Calculated properties

Compound & Space group & System & Method & Remark & Result & observed \\
\hline
rhombohedral CoO$_{6}$Pb$_{2}$Te & R$\bar{3}$ & - & r2SCAN+U & - & magnetic moment per atom 0.00 μB per atom & - \\
tetragonal magnesium indium telluride & P$\bar{4}$2m & - & DFT-PBEsol & - & lowest zone-centre optic mode frequency (negative when imaginary) 40.29 1/cm & - \\
sigma-Ta2Al & P42/mnm & - & r2SCAN0 & - & enthalpy of formation -0.39 eV/atom & formation enthalpy -34.2 kJ/mol (298 K, Knudsen effusion mass spectrometry) \\
trigonal Cl$_{6}$LiNaOs & P$\bar{3}$1c & - & DFT-HSE06 & - & calculated bandgap 1.56 eV & - \\
hexagonal B$_{2}$Ru$_{3}$Sc & P6/mmm & - & PET-OMat-S (machine-learned potential) & without LO-TO splitting & maximum zone-center phonon frequency (no LO-TO splitting) 659 1/cm & - \\
tetragonal Mo$_{2}$RhV$_{3}$ & P4/mmm & - & DFT-r2SCAN & - & width of the hyperbolic region 0.00 eV; mean imaginary part of the interband dielectric function from 800 to 2500 nm 82 & - \\
monoclinic Mg$_{2}$Nb$_{2}$O$_{7}$(010) slab & C2/m & 13.1 Å thick film & r2SCAN+rVV10 & - & surface energy 0.91 J/m² & - \\
cubic strontium difluoride & Fm$\bar{3}$m & - & r2SCAN+U+rVV10 & - & volume per atom 16.0 Å3/atom & volume 16.26 Å³/atom (diffraction) \\
elpasolite Cs2NaYF6 & Fm-3m & - & DFT-r2SCAN & - & K/G 1.83; v$_{l}$ 3.86 km s⁻¹; shear sound velocity 2.17 km s⁻¹; average acoustic velocity 2.41 km s⁻¹; θ$_{D}$ 272 K; minimum lattice thermal conductivity κ$_{min}$ 0.65 W m-1 K-1 & - \\
bilayer with ZrSe$_{2}$ on top of MoSeS & - & - & r2SCAN+rVV10 with HSE06 band edges & this method failed a lab check: barrier for holes & valence band offset ΔE$_{v}$ (positive if lower in ZrSe$_{2}$) -0.316 eV & - \\
monoclinic La$_{2}$Te$_{6}$Tl$_{3}$U & C2/m & - & r2SCAN+rVV10 & - & magnitude of the spin contribution to the uranium magnetic moment in the presence of SOC 2.62 μ_B & - \\
crystalline Cu on amorphous ZrO2 & - & - & DFT-r2SCAN & a learned potential made the glass; this method failed its lab check & EWF 4.303 eV & - \\